According to r2SCAN, a neutral Li interstitial in Li3RhH4 (Cmcm) (48-atom cell) (remark: doubtful: the result may have an error that comes from the set-up or the analysis) has a largest atomic shift in the host crystal of 2.592 Å.
At the r²SCAN+U+rVV10 level, Rb3Na3MnBr8 (R-3m) shows a ΘCW of -1.7 K.
At the GW (G0W0@r²SCAN) level, vanadium dioxyfluoride (Cc, #9) shows a calculated minimum direct energy gap of 3.25 eV, a Z_VBM of 0.70 and a quasiparticle weight at the conduction band minimum of 0.71.
At the r²SCAN+rVV10 with HSE06 band edges level, the I_{Te} defect in gold aluminum telluride AuAlTe2 (P42/m, #84) (defect formation energy minimized over growth conditions) shows a formation energy ΔEf with the Fermi level at the center of the bandgap of 1.29 eV.
At the HISS+SOC level, ordered Ga0.6Al0.4As0.6Sb0.4(010) surface (Cm, #8) (4.1 Å thick film) shows a calculated minimum direct band gap of 2.418 eV.
At the r²SCAN+rVV10 level, C5H13Cl3N2Zn (P21) shows a B/G ratio of 2.78, a longitudinal elastic wave velocity (vl) of 3.57 km/s, a vt of 1.76 km/s, a mean sound velocity vm of 1.97 km/s, a characteristic Debye temperature Θ of 268 K and a κph,min of 0.82 W m-1 K-1.
According to r2SCAN, the Sc-Sn compound Sc3Sn (P63/mmc, #194) has a ⟨V_Bader⟩(Sc) of 17.0 Å^3 and a ⟨V_Bader⟩(Sn) of 40.2 Å^3.
At the r2SCAN level, the scandium iridium germanide ScIrGe (Pnma, #62) shows an imaginary part of the dielectric constant due to interband transitions at 0.5 eV of 12, an imaginary part of the dielectric constant due to interband transitions at 0.75 eV of 22, an imaginary part of the dielectric constant due to interband transitions at 1 eV of 22, an imaginary part of the dielectric constant due to interband transitions at 1.25 eV of 20, an imaginary part of the dielectric constant due to interband transitions at 1.5 eV of 19 and an imaginary part of the dielectric constant due to interband transitions at 2 eV of 18.
According to r²SCAN+rVV10, BiSbP2O8 (Pm, #6) has an average volume per atom of 13 A^3/atom.
According to HSE06, the F_{O} defect in C2H10As2N2O4 (C2/c, #15) (8f site, fractional coordinates 0.16, 0.5, 0.52) has a (1+/0) level relative to the valence band maximum of 2.59 eV, a (1+/0) level's depth below the conduction band minimum of 2.18 eV, a (0/1-) level relative to the valence band maximum of 3.51 eV and a (0/1-) level's depth below the conduction band minimum of 1.26 eV.
At the PBEsol level, scandium(III) selenide(010) surface (P21/m, #11) (3.8 Å thick film) shows a surface energy per unit area of 0.5 J/m2.
According to r2SCAN, CaCo5Si3 (Cmcm) has an E_form of -0.4 eV/atom.
According to r²SCAN+rVV10, a film of Rb2HgO2(001) on Ca3SnO(110) has a W_sep of 0.93 J/m2, a d_min (film–substrate) of 2.16 Å and an interface dipole potential of -1.39 eV.
At the r2SCAN level, the Mg-Ag-In compound MgAg9In2 (P4/mmm, #123) shows a reflectivity at 450 nm of 59 %, a reflectivity at 550 nm of 84 %, a reflectivity at 633 nm of 88 % and a reflectivity at 650 nm of 88 %.
According to r²SCAN+rVV10, the thallium erbium indium bromide TlErIn2Br6 (R3, #146) has a conduction-band effective mass of 1.30 m0.
According to r2SCAN, TiSnBi (Fddd) has a main component Vzz of the EFG tensor at Bi of -65.3 ×10²¹ V/m², a Bi-site field-gradient asymmetry parameter of 0.50, an abs(CQ) for Bi of 667 MHz and a highest ν_NQR(Bi) of 109 MHz.
At the r2SCAN level, the La-Zn-Ga compound LaZnGa2 (Cmcm, #63) shows a ρ × λ (worst axis) of 24.5 ×10⁻¹⁶ Ω m².
At the HSE06 level, the Mg-Hf compound Mg3Hf2 (R-3m, #166) shows a calculated band-gap energy of 0.0 eV.
At the DSH level, baddeleyite-type NbNO ((010)-plane biaxial strain: +1.5%, cell clamped out of plane) shows a calculated minimum direct band gap of 3.201 eV. When NbNO (P21/c) is measured, the band gap is 2.1 eV (film).
According to r2SCAN, the La-Cu-Ga compound La2Cu7Ga3 (P2/m, #10) has a lightness (L*) of 79, a redness (a*) of 2, a CIELAB b* (+ yellow, − blue) of 4 and a colour coordinate C* (CIELAB) of 4.
At the r²SCAN+U and HSE06 level, ordered Sr0.5Ca1.5MnO4 (P4mm, #99) (remark: signs depend on the cell's orientation) shows a piezoelectric coefficient e15 of 0.29 C m⁻², a piezoelectric coefficient e31 of -0.05 C m⁻² and a piezoelectric coefficient e33 of -0.26 C m⁻².
At the r2SCAN level, Zr8C3N2 (C2/m, #12) shows a ⟨V_Bader⟩(Zr) of 16.6 Å^3, a ⟨V_Bader⟩(C) of 14.9 Å^3 and a ⟨V_Bader⟩(N) of 13.0 Å^3.
According to r2SCAN, La2Pt6Sb (C2/m) has a bulk modulus of 149 GPa.
At the r²SCAN+rVV10 with HSE06 band edges level, the WS2(0001)/PtS(112) heterojunction shows a barrier height for holes going from WS2 to PtS of 0.42 eV and a barrier height for electrons going from PtS to WS2 of 0.35 eV.
According to r²SCAN+rVV10, AlSiS3 (P-31m, #162) has a calculated monolayer band gap of 3.19 eV and a calculated monolayer direct band gap of 3.31 eV.
At the r2SCAN level, the Ca-Cu-Sn compound Ca6Cu2Sn7 (C2/m, #12) shows a reflectivity at 450 nm of 50 %, a reflectivity at 550 nm of 48 %, a reflectivity at 633 nm of 46 % and a reflectivity at 650 nm of 46 %.
According to r²SCAN+rVV10 with HSE06 band edges, the NaCl(100)/AlInP2(112) [zincblende (110)] heterojunction, coincidence cell 3 has a barrier height for holes going from NaCl to AlInP2 of -3.57 eV and a barrier height for electrons going from AlInP2 to NaCl of 0.928 eV.
At the rVV10 level, a sheet of CoO8Cl2 (R-3) (1 layer) shows an E_form of 0.0 eV/atom.
According to r2SCAN, the sodium cerium tungsten nitride Na2CeWN4 (Pmn21, #31) has a formation energy relative to the convex hull of 62 meV/atom, a cohesive energy of 5.04 eV/atom, a calculated density of 5.54 g cm⁻³ and a spin-orbit-corrected formation energy per atom of -0.883 eV/atom.
According to r²SCAN+U, the lanthanum magnesium manganese oxide La2MgMnO6 (C2/m, #12) has an electron effective mass m* along a direction tilted 5° from the reciprocal axis a* of 1.7 m0, an electron effective mass along b of 2.4 m0 and an electron m* at 5° relative to the c axis of 2.5 m0.
According to r2SCAN, hcp hafnium has a ρ(300 K) of 27 μΩ-cm. As measured, it has a resistivity of 29.4 μΩ cm (273 K, electrical conductivity).
At the HSE06 level, the N_{O} defect in ZrOTe (P4/nmm, #129) shows a (0/1-) level relative to the valence band maximum of 0.02 eV and a (0/1-) level's depth below the conduction band minimum of 1.27 eV.